Simulation summary

- intermetallic La2YIr2 (#127): r²SCAN E above hull 95 meV/atom, atomisation energy per atom 5.93 eV per atom, density of states at the Fermi level 0.91 per eV per atom, γ_bare 10.65 mJ/(mol K²), D_calc 9.91 g/cm^3, energy of formation including the spin-orbit interaction -0.654 eV per atom
- copper indium oxide (Cu3InO3) (#13): PET-MAD, harmonic, at constant volume, on a structure that the potential relaxed and DFT didn't MLIP harmonic C_V(298 K) 143.5 J/(mol K)
- Ca2ZnPN (#11): r²SCAN vib. entropy (50 K) 8.0 J/(mol K), vib. entropy (100 K) 34.5 J/(mol K), vib. entropy (200 K) 89.0 J/(mol K), vib. entropy (298 K) 130.0 J/(mol K), vib. entropy (600 K) 211.0 J/(mol K), vib. entropy (1000 K) 273.5 J/(mol K)
- Be2PN3 (#36): PET-OMAD-S (machine-learned potential) lowest zone-centre optic mode frequency (negative when imaginary) 299.9 1/cm, average linear CTE at room temperature 3.832 ppm/°C, Gruneisen gamma at room temperature 0.951, C_p(300 K) 75.36 J/(mol K), entropy at 298.15 K 40.950 J/(mol K) [measured: linear thermal expansion coefficient = 6.5 10⁻⁶/K (323 to 1173 K, high-temperature powder X-ray diffraction under Ar)]
- tantalum nickel boride (TaNiB) (#59): PBEsol+DMFT at 600 K with a fixed double counting smaller of the magnetic-ion shares of the valence and conduction band edge states in DMFT, taken as 0 when no gap exists or a wide band sets it 0.00 %, electronic heat capacity coefficient by DMFT 3 mJ/(mol K²)
- intermetallic VCr3Ni12 (#123): r²SCAN E above hull 20 meV/atom, atomisation energy per atom 4.47 eV per atom, density of states at the Fermi level 0.86 per eV per atom, γ_bare 32.5 mJ/(mol K²), D_calc 8.61 g/cm^3
- tungsten vanadium oxide (WVO4) (#109): PBEsol+DMFT Sommerfeld coefficient γ 9.678 mJ/(mol K²)
- intermetallic CaYAu2In4 (#38): r²SCAN E above hull 21 meV/atom, atomisation energy per atom 3.47 eV per atom, density of states at the Fermi level 0.24 per eV per atom, γ_bare 4.64 mJ/(mol K²), D_calc 8.81 g/cm^3, energy of formation including the spin-orbit interaction -0.655 eV per atom
- intermetallic TbZn2 (#74): r²SCAN E above hull 0.0 meV/atom, density of states at the Fermi level 0.57 per eV per atom, γ_bare 4.05 mJ/(mol K²), D_calc 8.12 g/cm^3
- Ba3Pd2Sn2 (Pbcm): r²SCAN E above hull 20 meV/atom, atomisation energy per atom 3.75 eV per atom, density of states at the Fermi level 0.41 per eV per atom, γ_bare 6.79 mJ/(mol K²), D_calc 6.58 g/cm^3, energy of formation including the spin-orbit interaction -0.772 eV per atom
- lead nickel scandium oxide (PbNi2ScO6) (#146): r²SCAN+U E above hull 56 meV/atom, density of states at the Fermi level 0.18 per eV per atom, γ_bare 4.3 mJ/(mol K²), D_calc 7.01 g/cm^3, energy of formation including the spin-orbit interaction -1.731 eV per atom
- magnesium bromide (MgBr2) (#164): r²SCAN+rVV10 vib. entropy (50 K) 15.0 J/(mol K), vib. entropy (100 K) 42.3 J/(mol K), vib. entropy (200 K) 84.0 J/(mol K), vib. entropy (298 K) 111.6 J/(mol K), vib. entropy (600 K) 162.6 J/(mol K), vib. entropy (1000 K) 200.4 J/(mol K) [measured: standard entropy = 117.2 J/(mol K) (hexagonal, 298 K)]
- amorphous Zr64Si36: r²SCAN (remark: a learned potential made the glass) density of states at the Fermi level 0.71 per eV per atom, Sommerfeld parameter γ without mass enhancement 2.0 ×10⁻⁴ k_B/K per atom
- ordered BaSe1.5S0.5 (#1): r²SCAN+rVV10 Cv (T = 50 K) 36.6 J/(mol K), Cv (T = 100 K) 57.9 J/(mol K), Cv (T = 200 K) 69.0 J/(mol K), Cv (T = 298 K) 72.0 J/(mol K), Cv (T = 600 K) 74.1 J/(mol K), Cv (T = 1000 K) 74.7 J/(mol K)
- intermetallic TiPt3Al2 (#164): r²SCAN E above hull 80 meV/atom, atomisation energy per atom 5.81 eV per atom, density of states at the Fermi level 0.52 per eV per atom, γ_bare 7.32 mJ/(mol K²), D_calc 12.66 g/cm^3, energy of formation including the spin-orbit interaction -0.972 eV per atom
- intermetallic Zr4TiIn3 (#139): r²SCAN E above hull 17 meV/atom, atomisation energy per atom 4.67 eV per atom, density of states at the Fermi level 0.81 per eV per atom, γ_bare 15.28 mJ/(mol K²), D_calc 7.27 g/cm^3